Computed values

Ag2S (space group Pn-3m); SCAN; calculated lowest direct bandgap: 1.894 eV [expt.: Ag2S (P21/c): band gap 1.1 eV (approximate)]
RbMnF4 (space group C2/m), transition: Curie; r2SCAN+U fit to orders, mean field; MFA Curie temperature from a fit to different magnetic orderings: 150 K
FeIrO3 (space group R3c); r²SCAN; weak magnetisation μ0M: 5.7 mT
MgNiO(OH)F (space group P3m1); r2SCAN+U; calculated lowest direct bandgap: 3.12 eV
CaPt4Be4 (space group P4_2/n); r²SCAN; density: 10.95 g/cm3; energy of cohesion: 5.18 eV atom⁻¹; DOS at E_F: 0.33 per eV per atom
MgHgP2S6 (space group R3); r2SCAN+rVV10; magnetic moment per atom: 0.0 μ_B/atom
TlAu(SeO4)2 (space group C2/m); r2SCAN+rVV10; formation energy per atom: -0.6 eV atom⁻¹
anatase TiO2; DFT-LDA; V/N: 11 Å³/atom [expt.: volume 11.17 Å³/atom (diffraction)]
KCuF4 (space group P2_1/c); r²SCAN; density: 3.65 g/cm3; energy above the convex hull of competing phases: 6 meV per atom; energy of cohesion: 3.57 eV atom⁻¹
Ca2Cu2Ga (space group Immm); r²SCAN; transparency bandwidth above the lowest plasmon energy: 0.00 eV; hyperbolic bandwidth: 0.00 eV; chroma in the L*a*b* color space: 7; lightness in CIE L*a*b* colour space: 85; a*: -2; b*: 7
rhombohedral Bi2Se3 (space group R-3m), 2D form, 1 monolayer; DFT-LDA; cleavage energy E_cl: 0.3 J/m^2
SrMg2Sb2 (space group P-3m1); PET-OMat-S+D3(BJ) (machine-learned potential); mean κ_lat (T = 300 K): 6.827 W/(m·K); lattice thermal conductivity perpendicular to the c axis at 300 K: 6.899 W/(m·K); lattice thermal conductivity parallel to c (300 K): 6.684 W/(m·K); average κ_L at 300 K (isotopically pure): 6.915 W/(m·K)
NbRh (space group P4/mmm); r2SCAN+rVV10; V/N: 15 Å³/atom [expt.: volume 15.38 Å³/atom (diffraction)]
rock salt SrO (space group Fm-3m); PET-OMAD-S (machine-learned potential); G_Hill: 55.85 GPa; E_VRH: 138.4 GPa; c11: 173.5 GPa; c12: 45.69 GPa; c44: 51.05 GPa; highest Γ-point phonon frequency of the simulation cell: 293.8 cm⁻¹ [expt.: shear modulus 59.1 GPa (rock salt, single crystal, 298 K, Hill average from single-crystal constants, ultrasonic pulse), Young's modulus 143 GPa (cubic, 293 K, polycrystal average from single-crystal data), C11 160.1 GPa (cubic, single crystal, 300 K), C12 45 GPa (NaCl type, single crystal, 298 K, adiabatic), C44 56 GPa (single crystal, single-crystal ultrasonics)]
Ag4ZnTeO6 (space group P3112); HSE; V/N: 14 Å³/atom
Pd4AuTl2Se2 (space group P4/mmm); r2SCAN+rVV10; formation energy per atom: -0.3 eV atom⁻¹
Ruddlesden-Popper Ba2SnO4 (space group I4/mmm); GGA-PBEsol; reciprocal of the direction-averaged inverse hole effective mass: 1.700 mₑ
Si:Ga (N_Ga = 10^19.8 cm⁻³, T_growth = 1100 °C); HSE (25% exact exchange in Si, 33% in Ge) defect energies with mass action; log₁₀ of the valence-band hole concentration in cm⁻³: 19.80; common logarithm of the compensating charge per cubic centimetre: 13.64; supersaturation Δμ: -0.0542 eV
ScCoC2 (space group P4/nmm); GGA-PBEsol; ρ_max/ρ_min over crystal directions: 1.89; intrinsic (phonon-limited) resistivity along the easy transport direction at 300 K: 8.56 μΩ·cm; 300 K nanowire resistivity for a square cross section 8 nm on a side: 25.9 μΩ·cm
Bi4Te2O9Br2 (space group P4mm); HSE; calculated lowest direct bandgap: 3.42 eV
Y2BrF5 (space group P21/c); GW (G0W0@r2SCAN); calculated bandgap: 7.8 eV
CdZn2S2Te (space group P3m1); GGA-PBEsol; V/N: 24 Å³/atom
Ga2OF2 (space group C2/c); HSE; calculated bandgap: 5.3 eV
double perovskite Ba2LuBiO6; r²SCAN; formation energy per atom: -2.7 eV atom⁻¹